DFT (r2SCAN) gives CaAl2P2 (space group P63/mmc) a magnitude of the Al quadrupole coupling constant of 9.78 MHz, a highest-frequency Al NQR line of 2.93 MHz, an electric field gradient V_zz at P of -1.97 ×10²¹ V/m² and an asymmetry parameter of the electric field gradient at P of 0.00.
SevenNet-0 (machine-learned potential) gives Hf3VO8 (space group Immm) a maximum phonon frequency at Γ (simulation cell) of 738.1 cm⁻¹.
r2SCAN+rVV10 gives La4IrTe3 (space group Cmmm) a plasma frequency of 2.24 eV, a Fermi velocity v_F (rms) of 2.83 ×10⁵ m/s, an electrical resistivity times electron MFP of 29.0 ×10⁻¹⁶ Ω m², an ω_p,min of 1.90 eV, a maximum plasma frequency of 2.61 eV and a resistivity–mean free path product along the best axis of 21.7 ×10⁻¹⁶ Ω m².
DFT (r2SCAN) predicts that AgMnS2 (space group P63/mmc) has an average net Bader charge per Ag atom of 0.33 e, an average net Bader charge per Mn atom of 1.35 e and an average net Bader charge per S atom of -0.84 e.
r2SCAN+rVV10 gives KF·2H2O (space group Pmc21) an electric field gradient V_zz at K of 0.61 ×10²¹ V/m², an asymmetry parameter of the electric field gradient at K of 0.13, a magnitude of the K quadrupole coupling constant of 0.885 MHz, a highest-frequency K NQR line of 0.444 MHz, an electric field gradient V_zz at F of 1.24 ×10²¹ V/m² and an asymmetry parameter of the electric field gradient at F of 0.00.
DFT (r2SCAN) gives Hf2Pt2AlBi (space group I-42d) a low-frequency dielectric constant of 21.3.
r2SCAN+rVV10 gives B2O3 (space group Fdd2) a cell volume per atom of 12.7 Å^3/atom. In experiments on B2O3 (P3121), the volume is 9.05 Å³/atom (diffraction).
r2SCAN+D3(BJ) predicts that LaTi2Si2N (space group I4/mmm) has a near-Fermi-level density of states (DOS, window half-width ≈ 0.2 eV) of 0.884 states/eV per atom.
DFT (r2SCAN) gives FrGd2F7 (space group Cmmm) an avg. spin mag. moment per Gd (own + induced) of 7 μ_B.
MACE-MPA-0 (machine-learned potential) predicts that a neutral O-site vacancy (V_O) (site 5 of 6) in Al4GeSiO10 (space group Amm2) (vs. pure elements, 48 atoms/cell) has a ΔE_f of 4.96 eV.
r2SCAN with HSE06 band edges gives a H interstitial defect (H_i) in SrSnF6 (space group Fm-3m) (at the chemical potential limit most favorable to the defect) a ΔE_f(q = +1) with the Fermi energy at the VBM of -3.28 eV, a ΔE_f(q = 0) with the Fermi energy at the VBM of 2.87 eV and a ΔE_f(q = -1) with the Fermi energy at the VBM of 8.70 eV.
DFT (r2SCAN) predicts that PtSi (space group I4/mcm) has a density of states at the Fermi energy of 0.15 per eV per atom.
r2SCAN+rVV10 with HSE06 band edges predicts that Cl incorporated on the S sublattice (Cl_S) in SbPS4 (space group P-1) (2i Wyckoff site with reduced coordinates (0.24, 0.63, 0.66)) has a (+/−) CTL above the VBM of 1.43 eV and a (+/−) CTL below the CBM of 1.31 eV.
DFT (r2SCAN) gives Y2PtAgAl4 (space group Amm2) an electric field gradient V_zz at Ag of 4.26 ×10²¹ V/m².
HSE06 with spin–orbit coupling gives holes in Si2Te (space group Cmcm) a (S²σ/τ)_max at T = 900 K subject to abs(S) ≥ 100 μV/K of 22 ×10¹⁰ W/(m K² s).
optB88-vdW predicts that Sr2YAgSe4 (space group P2/m) has a cell volume per atom of 27.5 Å^3/atom.